According to GGA-PBEsol, FeZn6 (Fm-3m) (spins ferromagnetic) has a magnetic moment of 0.14 μB per atom. According to r²SCAN, cubic AcSb (Fm$\bar{3}$m) has a magnetic moment of 0.00 μB per atom. At the r2SCAN+U+rVV10 level, monoclinic Rb$_{3}$Tl$_{3}$CrBr$_{8}$ (C2/m) shows a magnetic moment of 0.27 μB per atom. At the r2SCAN+rVV10 level, BaVTe3 (Cmc21) shows a magnetic moment of 0.21 μB per atom. At the r2SCAN+U level, monoclinic Li$_{4}$NiWO$_{6}$ (C2) shows a magnetic moment of 0.17 μB per atom. According to r²SCAN, monoclinic CuTi$_{2}$O$_{2}$(PO$_{4}$)$_{2}$ (P2$_{1}$/c) has a magnetic moment of 0.07 μB per atom. According to r²SCAN, tetragonal ZrCo$_{2}$Pd (P4/mmm) has a magnetic moment of 0.45 μB per atom. At the r2SCAN+rVV10 level, rhombohedral In$_{4}$Ga$_{3}$O$_{9}$(AsO$_{4}$) (R3) shows a magnetic moment of 0.00 μB per atom. At the rMS-RPBEl level, cubic Ca$_{2}$HfFeO$_{6}$ (Fm$\bar{3}$m) (at the lattice parameters of Ba$_{2}$HfFeO$_{6}$) shows a magnetic moment of 0.20 μB per atom. According to HSE, rhombohedral GdCuSTe (R$\bar{3}$m) (+1% strain applied along the [0001] axis) has a magnetic moment of 1.75 μB per atom. At the OFR2 level, Hf2MnCo3 (R-3m) (-0.5% biaxial strain in the (0001) plane) shows a magnetic moment of 0.56 μB per atom. At the GGA-PBEsol level, cubic Ba$_{2}$LaCoO$_{6}$ (Fm$\bar{3}$m) (under biaxial strain of +1% in the (001) plane) shows a magnetic moment of 0.20 μB per atom. At the r²SCAN level, hexagonal V$_{4}$GaSiN$_{2}$ (P$\bar{6}$m2) shows a magnetic moment of 0.00 μB per atom. According to r²SCAN, CaFe$_{4}$Sb$_{12}$ skutterudite has a magnetic moment of 0.12 μB per atom. According to HSE, LiSiBO4 (I-4) has a magnetic moment of 0.00 μB per atom. At the r²SCAN level, cubic perovskite SrCoO$_{3}$ (Pm$\bar{3}$m) shows a magnetic moment of 0.57 μB per atom. Measurements on it find a net moment of 0.5 μB/atom (on a bulk sample). According to optB88-vdW, monoclinic OsMo$_{7}$Se$_{16}$ (Cm) has a magnetic moment of 0.00 μB per atom. According to r²SCAN, monoclinic Sc$_{3}$CO$_{2}$ (C2/m) has a magnetic moment of 0.00 μB per atom. According to GGA-PBEsol, VCrRuGa (F-43m) (remark: doubtful) has a magnetic moment of 0.48 μB per atom. At the r²SCAN level, rhombohedral WSi$_{2}$N$_{4}$ (R3m) shows a magnetic moment of 0.00 μB per atom. At the r2SCAN+rVV10 level, HgSn3SbP (Imm2) shows a magnetic moment of 0.00 μB per atom. According to r²SCAN, tetragonal V$_{2}$RhPtH (P4/mmm) has a magnetic moment of 0.00 μB per atom. According to r²SCAN, orthorhombic La$_{3}$AmO$_{7}$ (Cmcm) has a magnetic moment of 0.36 μB per atom. At the r²SCAN level, orthorhombic Sc$_{3}$MgAg (Cmcm) shows a magnetic moment of 0.32 μB per atom.